Q: What unit cell volume has been measured for LiH4C6NO3 (C2/c, 120 atoms per cell, 130 K, diffraction)?
A: 1252 Å³.

Q: What unit cell volume has been measured for Ni2MnSn (L21, Fm-3m, Z = 4, 298 K)?
A: 221.8 Å³.

Task: give the experimental result for Sr2CuBrO2 (R-3m, hexagonal axes, 18 atoms per cell, diffraction).
Answer: unit cell volume 399.7 Å³

Q: What unit cell volume has been measured for In2Mn2O7 (cubic pyrochlore, Fd-3m, 88 atoms per cell, 300 K, powder XRD)?
A: 915.9 Å³.

Q: What unit cell volume has been measured for Cd2Ge7O16 (P-4b2, Z = 2, diffraction)?
A: 592.3 Å³.

Q: What unit cell volume has been measured for SnO (black, litharge type, P4/nmm, Z = 2)?
A: 69.97 Å³.

Q: What unit cell volume has been measured for HfMo2 (Fd-3m, Z = 8, diffraction)?
A: 430.4 Å³.

Task: give the experimental result for Li4Mo6S8 (R-3, hexagonal axes, 54 atoms per cell).
Answer: unit cell volume 863.3 Å³

Q: What unit cell volume has been measured for CdSb (Pbca, Z = 8, quoted from Almin)?
A: 455.3 Å³.

Q: What unit cell volume has been measured for LaCoO3 (Pm-3m, Z = 1, diffraction)?
A: 55.74 Å³.

Q: What unit cell volume has been measured for SiH9C3N2Cl3 (P21/c, 72 atoms per cell, diffraction)?
A: 882.3 Å³.

Task: give the experimental result for NpCl4 (I41/amd, Z = 4, diffraction).
Answer: unit cell volume 507.5 Å³